DFT results

In experiments on Se2 Zr1 (P-3m1), the band gap is 1.1 eV (film, doped, 1 layer, 300 K, ARPES). A 2D sheet of hexagonal Se2 Zr1 (P63mc) (2 layers) was studied in r2SCAN+rVV10, where its computed E_gap equals 0.77 eV.
Within r²SCAN, monoclinic As1 Bi3 Se3 (P21/m) is found to have a computed E_gap of 0.74 eV.
When SiC (F-43m) is measured, the band gap is 2.3 eV (3C, indirect). zinc-blende SiC (on the r2SCAN structure) was studied in G0W0@r2SCAN, where its computed E_gap equals 2.57 eV.
Within r²SCAN, orthorhombic Mo1 O16 Si4 Zr3 (Pmm2) is found to have a computed E_gap of 0.66 eV.